Computed values

GGA-PBEsol gives alpha-Sn (space group Fd-3m) (at 6 GPa) (remark: without LO-TO splitting) a highest zone-center phonon of 212 cm-1. Measurements on Sn (alpha (diamond cubic), Fd-3m) find a highest zone-centre phonon of 196.7 cm⁻¹ (film, 300 K, Raman mapping). GGA-PBE gives MoSiC2 (space group R3m) (remark: without LO-TO splitting) a highest zone-center phonon of 771 cm-1.